Simulation summary

r2SCAN run on cubic MgMnCr4Se8 [F-43m, No. 216] finished: formation energy from the elements = -1.0 eV/atom
MS1 run on AuInTe2 [I-42d] finished: formation energy from the elements = -0.3 eV/atom
MACE-MPA-0 (machine-learned potential) run on Ta2PtPd [Amm2] finished: formation energy from the elements = -0.4 eV/atom
r²SCAN+U run on orthorhombic CuMgGeO4 [Imma, No. 74] finished: formation energy from the elements = -1.9 eV/atom
r2SCAN run on zinc-blende BP [F-43m, No. 216] finished: formation energy from the elements = -0.5 eV/atom [lab value: formation enthalpy = -115 kJ/mol, or -0.598 eV per atom (from β-rhombohedral boron and white phosphorus, at 298 K, by fluorine combustion calorimetry)]
r2SCAN run on orthorhombic MnScAlS4 [Imma, No. 74] finished: formation energy from the elements = -1.5 eV/atom
r²SCAN+rVV10 run on monoclinic Na2SrCeBr8 [P2/m, No. 10] finished: formation energy from the elements = -1.9 eV/atom
r2SCAN run on SbGaF6 [R-3] finished: formation energy from the elements = -2.6 eV/atom
r2SCAN run on orthorhombic Hf2ZrCo2Si3 [Cmcm, No. 63] finished: formation energy from the elements = -0.8 eV/atom
r2SCAN run on tetragonal CoPd4 [I4/mmm, No. 139] finished: formation energy from the elements = 0.0 eV/atom
r2SCAN run on Na2Mn2TaSe6 [C2/m] finished: formation energy from the elements = -1.0 eV/atom
r2SCAN run on orthorhombic CaTmCuSe3 [Cmcm, No. 63] finished: formation energy from the elements = -1.7 eV/atom
SCAN run on tetragonal Hf3NbC4 [P4/mmm, No. 123] finished: formation energy from the elements = -1.0 eV/atom
PBEsol run on cubic IrGa2 [Fm-3m, No. 225] finished: formation energy from the elements = -0.4 eV/atom
r2SCAN run on tetragonal Y2FePdC [P4/mmm, No. 123] finished: formation energy from the elements = -0.5 eV/atom
LDA run on tetragonal CuNi2AuN [P4/mmm, No. 123] (remark: doubtful: it includes the strain energy of another functional's geometry) finished: formation energy from the elements = -0.1 eV/atom
r2SCAN run on orthorhombic Pd5Cu6Au [Immm, No. 71] finished: formation energy from the elements = -0.1 eV/atom
r²SCAN+rVV10 run on monoclinic Nb2NiTe6 [C2/m, No. 12] finished: formation energy from the elements = -0.4 eV/atom
LDA run on triclinic Ba2SrCaS4 [P-1, No. 2] (remark: doubtful: it includes the strain energy of another functional's geometry) finished: formation energy from the elements = -2.4 eV/atom
vdW-DF3-opt2 run on Ag4SiGeSe6 [Cm] (remark: doubtful: it includes the strain energy of another functional's geometry) finished: formation energy from the elements = -0.1 eV/atom
r²SCAN+rVV10 run on TiNF [P4/nmm] finished: formation energy from the elements = -2.5 eV/atom
rev-vdW-DF2 run on rhombohedral As4S3 [R-3m, No. 166] (remark: doubtful: it relaxed to a cell whose proportions differ from the given one's by over 8%) finished: formation energy from the elements = -0.1 eV/atom
r2SCAN run on tetragonal DyNi2Ge2 [I4/mmm, No. 139] finished: formation energy from the elements = -0.7 eV/atom
WC run on orthorhombic CaZnO2 [Pmmn, No. 59] finished: formation energy from the elements = -2.3 eV/atom